First-principles data

Task: estimate the r2SCAN+U result for Cl$_6$CsMoV in #156.
Answer: density 2.79 g/cm³

Task: estimate the r2SCAN result for HfRuSb in F-43m.
Answer: formation energy -0.6 eV per atom

Task: estimate the PBE result for zinc-blende BP.
Answer: volume 12 Å³ per atom
In the lab, it shows a volume of 11.68 Å³/atom (diffraction).

Q: What does rev-vdW-DF2 give for C$_3$HfZr$_2$ in #164?
A: The density of states within about 0.2 eV of the Fermi level is 0.147 states/eV per atom.

Task: estimate the DD-r2SCANH with spin-orbit coupling result for AlAuCd$_2$Te$_4$ in #121.
Answer: excess of the least direct gap over the band gap by DD-r2SCANH 0.00 eV

Task: estimate the r2SCAN result for ordered Cd$_{0.5}$Zn$_{0.5}$GeO$_3$ in #148.
Answer: density 6.57 g/cm³, energy above competing phases 20 meV/atom and cohesive energy 4.42 eV/atom

Q: What does MACE-MPA-0 (machine-learned potential) give for InGa2AlO6 in R3?
A: The shear modulus (Hill average) is 83.64 GPa, the Young's modulus (Hill average) is 217.8 GPa, the elastic constant C11 is 335.5 GPa, the elastic constant C12 is 155.1 GPa, the elastic constant C13 is 103.8 GPa and the elastic constant C33 is 275.9 GPa.

Q: What does PET-MAD-S 1.6 (machine-learned potential) give for HfN$_3$NbTa in #107?
A: The formation energy is -1.4 eV per atom.